r²SCAN+rVV10 run on tetragonal TlCdIBr₂ in I4/mcm finished: crystal density = 6.12 g/cm³, E_hull (compound itself excluded from the hull) = 54 meV per atom, cohesion energy = 2.50 eV per atom
r²SCAN run on Mg2ScOsO6 in R3 finished: calculated VBM–CBM gap = 1.4 eV
r²SCAN run on InSe grown at 650 °C (anion share 0.8) with N at a doping level of 10^17.45 cm⁻³ finished: log10 p (cm^-3) = 8.959, acceptor binding energy = 0.221 eV
r²SCAN with spin-orbit coupling run on rhombohedral CaPb₂As₂ in R-3m finished: signed inversion gap at the r2SCAN level (positive if normal, negative if inverted) = -0.32 eV
an independent-particle absorption spectrum (r²SCAN+D4, shifted to HSE06's gap) run on orthorhombic NbOBr₂ (niobium oxide dibromide) in Imm2 finished: independent-particle electronic dielectric constant = 5.15, calculated offset of the absorption edge above Eg = 0.38 eV
GGA-PBEsol run on trigonal ordered Ga₀.₅Al₀.₅As in P3m1, under uniaxial strain of +1.2% in the [0001] direction finished: lowest zone-center optical phonon frequency (negative if imaginary) = 61.80 cm⁻¹, isotropic average of the lattice thermal conductivity tensor at 300 K = 31.88 W/mK, lattice thermal conductivity perpendicular to the c axis at 300 K = 34.36 W/mK, c-axis lattice thermal conductivity at 300 K = 26.92 W/mK, average lattice thermal conductivity of the isotopically pure crystal at 300 K = 32.31 W/mK; vs observed: unstrained Ga0.5Al0.5As (alloy, F-43m): thermal conductivity = 11 W/(m K) (alloy)
HSE run on tetragonal Ba₄PdF₁₀ in I4/m, without spin polarization finished: calculated VBM–CBM gap = 4.5 eV
GGA-PBEsol run on cubic LiGa₂Sn in Fm-3m, cell parameters taken from LiAg₂Sn finished: lowest zone-center optical phonon frequency (negative if imaginary) = 122.4 cm⁻¹
r²SCAN run on ZnHfO3 in R3c finished: crystal density = 8.40 g/cm³, E_hull (compound itself excluded from the hull) = 70 meV per atom, cohesion energy = 6.14 eV per atom
PET-OMAD-S+D3(BJ) (machine-learned potential) run on marcasite iron(II) disulfide in Pnnm, under uniaxial strain of +1.5% in the [001] direction finished: mean atomic volume = 13 Å³/atom; vs observed: unstrained FeS2 (Pnnm): volume = 13.61 Å³/atom (diffraction)
r²SCAN run on tetragonal BaVCoAs₂ in P4/nmm finished: mean atomic volume = 21 Å³/atom
HSE run on cubic Cs₂TeAt₆ in Fm-3m finished: calculated Eg (direct) = 1.49 eV
GLLB-SC run on rock-salt strontium telluride, under biaxial strain of +1.6% in the (001) plane (remark: doubtful) finished: me* = 0.37 m0
Boltzmann equation in PET-MAD, on a structure that the potential relaxed and DFT didn't run on tetragonal PbWO₄ (PWO) in I4₁/a, temperature: 300 finished: off-diagonal share of the lattice thermal conductivity at 300 K in an MLIP-based BTE calculation = 25 %, MLIP-BTE ratio of four-phonon to total scattering for heat-conducting modes at T = 300 K = 17 %, phonon mean-free-path at a normalised accumulated thermal conductivity of 0.5 at 300 K (Peierls–Boltzmann equation, ML interatomic potential) = 3.5 nm
PET-OMat corrected by r²SCAN run on NdVO4 in I41/amd, temperature: 1200 finished: max(αa, αb, αc) − min(αa, αb, αc) for 300–1200 K (MD, DFT-corrected potential) = 7.4 ppm/K, magnitude of the average coefficient of linear thermal expansion between 300 and 1200 K = 5.6 ppm/K
r²SCAN run on orthorhombic Nb₂O₃BrCl₃ in Pna2₁, without spin polarization finished: calculated VBM–CBM gap = 2.5 eV
GGA-PBEsol run on wurtzite InP in P63mc finished: θD^el = 291.0 K; vs observed: InP (zincblende, F-43m): Debye temperature = 321 K (300 K)
derived from HSE06 and from r²SCAN's bands fitted to HSE06's (with spin-orbit coupling) run on kesterite Cu2ZnSiS4 in I-4, temperature: 300, bands: hse06, carriers: holes, doping: 19 finished: calculated band gap in the presence of spin-orbit coupling = 2.97 eV; vs observed: Cu2ZnSiS4 (phase not stated): optical gap = 3.25 eV (300 K, unpolarized light, optical absorption)
GGA-PBEsol run on tetragonal Ru₂Ti₃ in I4/mmm finished: electrical resistivity at 300 K = 11 micro-ohm cm
CHGNet 0.3.0 (machine-learned potential) run on hexagonal close-packed yttrium finished: lowest zone-center optical phonon frequency (negative if imaginary) = 46.48 cm⁻¹
PET-OMat-S+D3(BJ) (machine-learned potential) run on ScGaS3, sheet, two layers, parallel, S over Ga finished: interlayer binding energy Eb of the two sheets = 0.433 J/m2
r²SCAN run on monoclinic Sr₅Cu₆ThO₁₂ in C2/m finished: mean atomic volume = 13 Å³/atom
r²SCAN run on Cu3MnO5 in P2/m finished: crystal density = 5.91 g/cm³, E_hull (compound itself excluded from the hull) = 19 meV per atom, cohesion energy = 4.39 eV per atom, Fermi-level density of states = 0.05 per eV per atom
anisotropic Eliashberg theory in PBEsol run on hexagonal ScWC₂ in P6₃/mmc finished: anisotropic Eliashberg Tc = 34.2 K
r²SCAN run on trigonal Cs₂CrO₄ (cesium chromate) in P-3m1 (remark: the crystal is unstable) finished: energy cost of O₂ loss = 5.58 eV per molecule
r²SCAN+U+rVV10 run on monoclinic Tl₃Fe₂Br₂Cl₇ in C2/m finished: crystal density = 5.28 g/cm³
WC run on NaInSe2 in R-3m finished: calculated VBM–CBM gap = 1.0 eV
r²SCAN run on tetragonal MnRuRhGe in P4/nmm finished: crystal density = 10.18 g/cm³, E_hull (compound itself excluded from the hull) = 11 meV per atom, cohesion energy = 5.17 eV per atom, Fermi-level density of states = 0.64 per eV per atom
r²SCAN+rVV10 run on orthorhombic Pd₃Sc₂Te₃ in Imm2 finished: crystal density = 7.04 g/cm³, E_hull (compound itself excluded from the hull) = 5 meV per atom, cohesion energy = 4.65 eV per atom
r²SCAN run on La2HgBi4 in P-4m2 finished: E_f = -0.7 eV per atom
optB86b-vdW run on rhombohedral PbBi₂Te₂Se₂ in R-3m finished: E_f = -0.4 eV per atom
r²SCAN run on monoclinic Ba₃B₆O₁₁F₂ in P2₁ finished: E_f = -3.0 eV per atom